Computed values

[r²SCAN+U] monoclinic Mg3ZnV8O16 (space group C2, #5): average volume per atom = 10.7 Å^3/atom
[r²SCAN+D4] orthorhombic C2N2S2Se (space group Pnma, #62), at a pressure of 0.5 GPa: average volume per atom = 18.7 Å^3/atom; vs expt.: C2N2S2Se (Pnma) at ambient pressure: volume 20.37 Å³/atom (diffraction)
[r²SCAN+U] CuMn2(PO4)3 (space group P-1): average volume per atom = 11.6 Å^3/atom
[r²SCAN+rVV10] orthorhombic Ba6Ag2Al (space group Fmmm, #69): average volume per atom = 43.5 Å^3/atom
[SevenNet-l3i5 (machine-learned potential)] trigonal CaAlGeH (space group P3m1, #156): average volume per atom = 18.1 Å^3/atom
[LDA] hexagonal NbAu2 (space group P6/mmm, #191): average volume per atom = 16.5 Å^3/atom; vs expt.: volume 16.89 Å³/atom (diffraction)
[r²SCAN] CuSe2 (space group P63/mmc): average volume per atom = 20.7 Å^3/atom; vs expt.: CuSe2 (Pnnm): volume 19.43 Å³/atom (diffraction)
[revPBE] brownmillerite Sr2Co2O5 (space group Ima2, #46): average volume per atom = 13.7 Å^3/atom; vs expt.: volume 13.36 Å³/atom (diffraction)
[r²SCAN] orthorhombic Sr3Au4Ga4 (space group Immm, #71): average volume per atom = 23.7 Å^3/atom
[r²SCAN] orthorhombic ordered Sn0.4Si0.6 (space group Imm2, #44), at a pressure of 3 GPa: average volume per atom = 24.6 Å^3/atom
[r²SCAN] cubic YNiPdSn (space group F-43m, #216): average volume per atom = 18.1 Å^3/atom
[GGA-PBEsol] LiIO3 (space group P63), at 2.5 GPa: average volume per atom = 12.1 Å^3/atom; vs expt.: LiIO3 (P63) at ambient pressure: volume 13.44 Å³/atom (diffraction)
[r²SCAN-L] orthorhombic LiSi2As3 (space group Imm2, #44): average volume per atom = 21.5 Å^3/atom
[SOGGA] tetragonal CaZrIr2 (space group P4/mmm, #123), biaxial ε_∥ = -3%, (001) plane: average volume per atom = 17.7 Å^3/atom
[r²SCAN] orthorhombic CoNiSiP (space group Pmc21, #26): average volume per atom = 11.6 Å^3/atom
[r²SCAN] orthorhombic Pb2LaF11 (space group Ibam, #72): average volume per atom = 16.4 Å^3/atom